Pb6BiSb2I3 (space group C2/m, monoclinic) by r2SCAN+rVV10 -> atomic volume 36.0 Å3/atom
Ba2ScAuO4 (space group P4/mmm, tetragonal), using the Ba2ScAgO4 cell parameters by DFT (LDA) -> lowest q = 0 optical phonon frequency ν_opt (minus sign if imaginary) 71.02 cm⁻¹, average ε_∞ 5.018, direction-averaged n(0) 2.240, birefringence (n_e − n_o) 0.155
AlSn3Sb3 (space group P3m1) by r2SCAN+rVV10 -> mass density 6.00 g cm⁻³, energy relative to the most stable decomposition products 17 meV/atom, N(E_F) 0.30 per eV per atom
CsSb(PO4)2 (space group P-3) by DFT-r2SCAN -> K/G 1.15, longitudinal wave speed c_L 4.27 km/s, transverse elastic wave velocity v_t 2.71 km/s, Debye velocity 2.98 km/s, Debye temperature θ_D 354 K, κ_min 0.86 W m-1 K-1
R-3c InF3(01-12) on R-3c AlF3(10-11) by r2SCAN+rVV10 with HSE06 band edges -> valence band offset E_v(InF3) − E_v(AlF3) 0.922 eV, conduction band offset E_c(InF3) − E_c(AlF3) -3.39 eV
TlAcI4 (space group C2/m, monoclinic) by r2SCAN+rVV10 -> in-plane effective electron mass m*_e,∥ 0.79 m0, m_e* (DOS) 1.5 m0, effective density of states in the conduction band at 300 K 4.6e+19 per cm³, energy distance from the lowest conduction band to the next 1.12 eV, hole effective mass 1.5 m0, in-plane m_h* 1.3 m0
(0 0 1) PbSc2O4 surface (space group Pnma, orthorhombic) by DFT-r2SCAN -> surface formation energy 0.69 J/m²
Y3GaO6 (space group Cmc21, orthorhombic), neutral O-site vacancy, 4a site (0, 0.46, 0.72), O-rich conditions by DFT-r2SCAN -> formation energy 5.09 eV
delafossite LaCuO2, (10-10) biaxial strain, ε = -0.8% by DFT-HSE06 -> c lattice constant 16.90 Å, mass density 5.433 g cm⁻³, average nearest-neighbor distance 1.958 Å, minimum first-shell coordination distance d_min of La 2.430 Å, d_max from La to its first coordination shell 2.445 Å, perpendicular strain ε_⊥ along the (10-10) normal 0.697 % [experimental value: unstrained LaCuO2 (R-3m): a = 3.83, c = 17.1 Å (diffraction)]
Al0.3125Ga0.6875Sb/Al0.875Ga0.125Sb interface, coherently strained to (001)-oriented GaSb by HSE06 with spin–orbit coupling -> conduction band offset E_c(Al0.875Ga0.125Sb) − E_c(Al0.3125Ga0.6875Sb) 0.158 eV, valence band offset E_v(Al0.3125Ga0.6875Sb) − E_v(Al0.875Ga0.125Sb) 0.252 eV, computed E_g(Al0.3125Ga0.6875Sb) 0.984 eV, computed E_g(Al0.875Ga0.125Sb) 1.394 eV
Pd3Cu2Al (space group Cmmm) by DFT-r2SCAN -> DOS at the Fermi level 0.28 per eV per atom
Mg2AlTaN4 (space group Pmn21, orthorhombic) by DFT-r2SCAN -> C11 285 GPa, C12 111 GPa, C13 105 GPa, C22 266 GPa, C23 109 GPa, C33 187 GPa
Bi2ZnZrO6 (space group R3, rhombohedral), Cr at the Zr position, in the growth regime where the defect forms most readily by r2SCAN with HSE06 band edges -> formation energy E_f of the defect with charge -4 for a Fermi level at the top of the valence band 13.70 eV
Sr2NiRhO6 (space group I4/m, tetragonal), 300 K by r2SCAN+U -> median mean free path (MFP) of heat-conducting phonons 2.8 nm, median velocity of the phonons responsible for heat conduction 2.4 km/s, median relaxation time of heat-carrying phonons 1.5 ps
Pt5ZnAl2 (space group Pbam, orthorhombic) by DFT-r2SCAN -> ΔH_f -0.83 eV atom⁻¹
C11H13N5 (space group C2/c) by r2SCAN+rVV10 -> m_e* (DOS) 2.7 m0, effective density of states in the conduction band at 300 K 1.1e+20 per cm³, energy distance from the lowest conduction band to the next 0.00 eV, hole effective mass 3.7 m0, density of states effective mass of holes 3.7 m0, effective valence band density of states (300 K) 1.8e+20 per cm³
monoclinic titanium tetrabromide by r2SCAN+rVV10 -> m_e* (DOS) 13 m0, effective density of states in the conduction band at 300 K 1.2e+21 per cm³, energy distance from the lowest conduction band to the next 0.00 eV, hole effective mass 5.1 m0, density of states effective mass of holes 7.0 m0, effective valence band density of states (300 K) 4.6e+20 per cm³
Co2Ni3Al3 (space group Amm2) by PBEsol+DMFT -> largest local d moment surviving at long times in the paramagnet 0.727 μB, maximum equal-time d-shell moment 1.510 μB, quasiparticle mass enhancement 2.007
Ga3Se2S (space group Cmcm, orthorhombic) by r2SCAN+rVV10 -> magnetic moment 0.00 μB per atom
RuPtP (space group Pnma, orthorhombic) by DFT-r2SCAN (remark: metallic, and in good metals electrons carry most of the heat) -> K/G 2.94, longitudinal wave speed c_L 5.26 km/s, transverse elastic wave velocity v_t 2.54 km/s, Debye velocity 2.86 km/s, Debye temperature θ_D 349 K, κ_min 0.97 W m-1 K-1
SrMg2PtIn (space group I4mm, tetragonal) by PET-OMat-S (machine-learned potential) -> ΔH_f -0.54 eV atom⁻¹
RaBi2O6 (space group P-31m, trigonal) by DFT-PBEsol -> lowest q = 0 optical phonon frequency ν_opt (minus sign if imaginary) 70.10 cm⁻¹, average ε_∞ 4.399, direction-averaged n(0) 2.097
Na3BN2 (space group P21/c, monoclinic) by DFT-r2SCAN -> one-dimensional rms displacement of Na atoms at 0 K 0.066 Å, one-dimensional rms displacement of B atoms at 0 K 0.060 Å, one-dimensional rms displacement of N atoms at 0 K 0.066 Å
(1 0 0) Cs2PdH4 surface (space group P42/mnm, tetragonal), outermost layer H, subsurface Cs2PdH2, from the bulk band edges by r2SCAN+rVV10 -> surface EA 1.49 eV